Formula, Symmetry, Case, Method, Remark, Result, observed
orthorhombic FeCo3Ni, #25, -, DFT-r2SCAN, not the ground state; doubtful: it includes the strain energy of another functional's geometry, enthalpy of formation 0.13 eV per atom, -
chalcopyrite AgGaS2, -, -, r2SCAN0, -, enthalpy of formation -0.73 eV per atom, "formation enthalpy = -0.7846 eV/atom (298 K, EMF)"
hexagonal LiCaPO4, #173, -, DFT-r2SCAN, -, ε(0) 9.1, -
TiFe3Al2, P4/mmm, -, PBEsol+SOC, -, magnetic moment 0.22 μB per atom, -
trigonal Sn2BO3Br, #150, -, AM05, -, enthalpy of formation -1.57 eV per atom, -
orthorhombic LaY2Mg3Ir2Pd, #38, -, DFT-r2SCAN, -, EFG V_zz (Y) 4.36 ×10²¹ V/m²; η of the EFG at Y 0.67, -
BaSb2F12, P-1, -, r2SCAN+rVV10 and r2SCAN, -, electron Fröhlich parameter α_e 5.15; binding energy of the electron polaron 191 meV; conduction-band polaron mass 3.3 m_0; average ħω_LO 34 meV, -
orthorhombic TaI2Cl2, #71, O incorporated on the Cl sublattice, DFT-HSE06, -, (+/0) donor level above the valence band 0.42 eV; (+/0) donor level below the conduction band 1.58 eV; (0/-) acceptor level above the valence band 1.16 eV; (0/-) acceptor level below the conduction band 0.84 eV, -
orthorhombic NiI2F2, #65, -, r2SCAN+U+rVV10, -, abs(m_spin) on Ni (SOC) 1.34 Bohr magnetons; total spin magnetic moment with spin-orbit coupling 1.53 μB per formula unit, -
tetragonal Pd9Au2Zn, #123, -, HISS, -, average DOS within approximately ±0.4 eV of the Fermi level 0.650 states/eV per atom, -
CoAs2, P21/c, -, HSE06 + SOC, -, "relaxation-time-normalized conductivity at room temperature (undoped, third-highest principal value) 0.0059 ×10¹⁸ per Ω m s; relaxation-time-normalized conductivity at 600 K (undoped, third-highest principal value) 0.34 ×10¹⁸ per Ω m s; relaxation-time-normalized conductivity at 900 K (undoped, third-highest principal value) 1.8 ×10¹⁸ per Ω m s", -
monoclinic KBa2PuO6, #14, -, DFT-HSE06, -, calculated smallest direct gap 3.51 eV, -
Sn2GeSe6, -, sheet, r2SCAN+SOC, -, ionisation energy 6.17 eV, -
monoclinic CsTl2IF2, #11, -, r2SCAN+rVV10, -, EFG V_zz (Cs) 8.17 ×10²¹ V/m²; η of the EFG at Cs 0.81; Cs quadrupolar coupling constant C_Q (absolute value) 0.678 MHz; highest nuclear quadrupole resonance frequency of cesium 0.135 MHz; EFG V_zz (I) 8.05 ×10²¹ V/m²; η of the EFG at I 0.63, -
SrWO4, P21/c, -, DFT-r2SCAN, -, elastic constant C44 23.0 GPa; elastic constant C55 12.0 GPa; elastic constant C66 17.6 GPa; elastic constant C15 4.2 GPa; elastic constant C25 -2.0 GPa; elastic constant C35 0.9 GPa, -
CuBSeS, Cc, -, DFT-r2SCAN, -, magnetic moment 0.00 μB per atom, -
Ag3NbSe2S2, Cmm2, at 300 K, r2SCAN+rVV10, -, upper cut-off frequency enclosing 50% of the integrated spectral thermal conductivity κ(ω) 20 cm-1; upper cut-off frequency enclosing 90% of the integrated spectral thermal conductivity κ(ω) 48 cm-1, -
tetragonal SrFeCoGe2, #119, -, DFT-r2SCAN, -, ρ 6.29 g cm⁻³, -
rhombohedral RbAsF6, #148, -, DFT-HSE06, -, high-frequency relative permittivity 1.94; refr. index 1.39; birefringence δ 0.011; reflectance R (hν < E_g) 0.027; electronic polarisability 6.84 Å³ per formula unit, -
cubic TiPtZn2, #216, -, DFT-r2SCAN, -, wavelength of the dip in R(λ) 460 nm; R at the reflectance dip 43 %, -
C18H16CoN6O2S2, P-1, -, r2SCAN+rVV10, -, first-order pressure coefficient of the electronic gap -58.0 meV/GPa; calculated band gap volume deformation potential 0.72 eV; calculated logarithmic volume derivative of the minimum direct bandgap 0.36 eV; slope of ln(magnetic moment) vs. ln(volume) -0.03; bulk modulus 12.4 GPa, -
orthorhombic NaIn2I3, #71, -, r2SCAN+rVV10, -, ΔE(VB1–VB2) 0.69 eV, -
RuRh6Pt5, Immm, -, DFT-r2SCAN, -, shortest Rh–Pt bond length 2.67 Å; shortest Ru–Rh bond length 2.69 Å; NN Pt–Pt separation 2.71 Å, -
tetragonal Co2ZrGe2, #139, under biaxial strain of +0.8% in the (110) plane, PET-OMat-S (machine-learned potential), -, strain-induced change in total energy 1.706 meV/atom; mean in-plane stress σ_∥ (positive = tensile) 2.328 GPa, -
Magnéli phase V5O9, -, -, rev-vdW-DF2, -, "unit-cell edge length a 5.469 Å; unit-cell parameter b 7.012 Å; c 8.358 Å; unit cell angle ∠(b, c) 69.22 deg; lattice angle β 75.22 deg; unit cell angle ∠(a, b) 70.87 deg", "a = 5.467, b = 7.007 Å (X-ray diffraction, on the paper's own axes)"
rhombohedral LaY3Ni8, #160, -, DFT-r2SCAN, -, enthalpy of formation -0.33 eV per atom, -
tetragonal Zr2ScFe2Cu, #107, -, DFT-PBEsol, -, volume per atom 15.6 Å3/atom, -
orthorhombic PbSi5, #42, -3% axial strain in the [100] direction, DFT-r2SCAN, -, unit-cell edge length a 3.859 Å; unit-cell parameter b 9.704 Å; c 30.53 Å; ρ 4.039 g cm⁻³; mean nearest-neighbour (NN) spacing 2.391 Å; minimum first-shell distance around Si 2.331 Å, -
tetragonal GaAlP2, #115, P vacancy, r2SCAN with HSE06 band edges, further charges may be stable, full width at half maximum of the emission band at room temperature for hole capture at charge 0 0.36 eV, -
Hg3AsO4, P21/c, -, DFT-r2SCAN, -, elastic constant C11 41.7 GPa; elastic constant C12 23.3 GPa; elastic constant C13 28.3 GPa; elastic constant C22 63.6 GPa; elastic constant C23 42.4 GPa; elastic constant C33 58.5 GPa, -
orthorhombic YRhGe2, #71, "neutral Rh vacancy, μ_Rh at the Rh-rich limit", DFT-r2SCAN, -, unrelaxed defect formation energy 2.77 eV; change in total magnetic moment 0.0 Bohr magnetons, -
monoclinic ScZr2Ni2, #12, -, DFT-r2SCAN, -, ⟨q_Bader⟩(Sc) 1.29 e; ⟨q_Bader⟩(Zr) 1.03 e; ⟨q_Bader⟩(Ni) -1.63 e, -